Q: What does DFT-r2SCAN give for orthorhombic IrPd5 in Cmmm?
A: The states at the Fermi level per eV per atom of its element (Ir 5d) is 2.53 and the states at the Fermi level per eV per atom of its element (Pd 4d) is 1.21.

Q: What does DFT-HSE06 give for ZrTiS4 in C2/m?
A: The theoretical least direct gap is 1.15 eV and the theoretical band gap with spin-orbit coupling is 1.10 eV.

Q: What does r2SCAN with HSE06 band edges give for a Lu self-interstitial (Lu(i)) in orthorhombic Lu2Mo3O12 in Pbcn?
A: The transition level above valence band (+3/+2) is 3.34 eV, the transition level below conduction band (+3/+2) is 2.15 eV, the transition level above valence band (+2/+1) is 4.21 eV, the transition level below conduction band (+2/+1) is 1.27 eV, the transition level above valence band (+1/0) is 4.76 eV and the transition level below conduction band (+1/0) is 0.72 eV.

Task: estimate the PET-OMAD-S (machine-learned potential) result for monoclinic Ba3Cu6SiGe2 in C2/m (C2/m ordering, 56% unlike pairs).
Answer: energy relative to the C2/m order with 67% unlike pairs 0.048 meV/atom

Q: What does DFT-HSE06 give for holes in NaTmS2 in R-3m?
A: The highest power factor over relaxation time (300 K) is 15 ×10¹⁰ W/(m K² s), the highest power factor over relaxation time (600 K) is 41 ×10¹⁰ W/(m K² s) and the highest power factor over relaxation time (900 K) is 66 ×10¹⁰ W/(m K² s).

Q: What does DFT-r2SCAN give for monoclinic TlBiW2O8 in C2/c?
A: The mean Bader basin volume (Tl) is 26.2 Å³, the mean Bader basin volume (Bi) is 16.6 Å³, the mean Bader basin volume (W) is 9.2 Å³ and the mean Bader basin volume (O) is 13.3 Å³.

Task: estimate the DFT-r2SCAN result for tetragonal CaZn4Sn3 in P4/mmm.
Answer: volume 22.9 Å³/atom

Task: estimate the vdW-DF2 result for cubic Ba2AuP in Fm-3m.
Answer: mean electron mass 0.17 m_e

Q: What does r2SCAN+rVV10 give for Sr2CaAsN in P4/mmm?
A: The electron density of states mass is 0.22 m_e, the effective density of conduction states at 300 K is 2.7e+18 per cm³, the distance to the next conduction band is 0.27 eV, the hole mass is 0.43 m_e, the hole density of states mass is 0.65 m_e and the effective density of valence states at 300 K is 1.3e+19 per cm³.

Q: What does r2SCAN+U shifted to the HSE06 gap give for rhombohedral NaNi2RuO6 in R3?
A: The refractive index at 589 nm (across c) is 4.25 and the refractive index at 589 nm (along c) is 3.68.

Task: estimate the DFT-r2SCAN result for hexagonal DyPt2In in P63/mmc.
Answer: mean Bader charge (Dy) 1.72 e, mean Bader charge (Pt) -1.18 e and mean Bader charge (In) 0.64 e

Q: What does DFT-r2SCAN give for rhombohedral CsK2PuF6 in R3?
A: The theoretical band gap is 1.32 eV.

Task: estimate the DFT-r2SCAN result for monoclinic LiEu2Al(CN2)4 in C2/c.
Answer: magnetisation 0.74 T

Q: What does DFT-r2SCAN give for orthorhombic NiVTe2 in Pmna (remark: With all its spins parallel, the crystal lies 48 meV per spin above this order in r2SCAN+rVV10, which is far less than in the model. So its spins don't follow the model, and none of these values can be relied on)?
A: The Neel temperature is 421 K, the mean field temperature is 716 K, the magnon bandwidth is 332 meV, the fastest magnon speed is 110 km/s and the slowest magnon speed is 27 km/s.

Task: estimate the r2SCAN + spin-orbit coupling result for conduction electrons in tetragonal MgSb2O6 in P42/mnm.
Answer: highest power factor over relaxation time (600 K) 6.3 ×10¹⁰ W/(m K² s) and highest power factor over relaxation time (900 K) 11 ×10¹⁰ W/(m K² s)

Task: estimate the DFT-r2SCAN result for orthorhombic BaBe2(BO3)2 in Fddd.
Answer: mean phonon frequency (Ba) 92 cm-1, mean phonon frequency (Be) 679 cm-1, mean phonon frequency (B) 928 cm-1 and mean phonon frequency (O) 524 cm-1

Q: What does r2SCAN+rVV10, against HSE06's band edges give for interstitial Cu in BaBi2O4 in C2/m?
A: The defect's deepest level, from the nearer band edge is 1.22 eV, the defect's donor level, below the conduction-band bottom is 0.55 eV and the defect's acceptor level, above the valence-band top is 3.17 eV.

Task: estimate the PET-OMAD-S (machine-learned potential) result for Ta substituting for Zr in Zr2Pd9Al in P4/mmm (1 in 4).
Answer: substitution energy 1.29 eV

Task: estimate the MACE-MPA-0+D3(BJ) (machine-learned potential) result for rhombohedral NaLi2Rh3O6 in R-3.
Answer: elastic constant C44 25.64 GPa and Poisson's ratio (Hill average) 0.321

Q: What does r2SCAN+U give for ureyite (NaCrSi2O6)?
A: The effective density of valence states at 300 K is 2.4e+20 per cm³, the distance to the next valence band of its spin is 0.00 eV and the distance to the valence top of the other spin is 1.06 eV.

Q: What does B3LYP give for rutile GeO2 in P42/mnm (+6.75% shear strain between [001] and [110])?
A: The theoretical band gap is 3.62 eV.
In the lab, unstrained GeO2 (rutile, P42/mnm) shows a band gap of 4.68 eV (10 K, optical absorption).

Task: estimate the r2SCAN+U result for PbInNpCl6 in P-31c.
Answer: sizes of spin moments (with spin-orbit coupling, Np) 3.58 μB and net spin moment (with spin-orbit coupling) 3.88 μB per formula unit

Task: estimate the r2SCAN + spin-orbit coupling result for holes in KMgBO3 in P213 (remark: The holes are so heavy that they may hop rather than move in bands, which the calculation assumes).
Answer: Seebeck coefficient at 900 K (doping 1e+18 per cm³) 833 μV/K, Seebeck coefficient at 900 K (doping 1e+19 per cm³) 634 μV/K, Seebeck coefficient at 900 K (doping 1e+20 per cm³) 435 μV/K and Seebeck coefficient at 900 K (doping 1e+21 per cm³) 234 μV/K

Task: estimate the DFT-r2SCAN result for La6IrPt3 in P21/c.
Answer: mean Bader charge (La) 1.32 e, mean Bader charge (Ir) -2.05 e and mean Bader charge (Pt) -1.96 e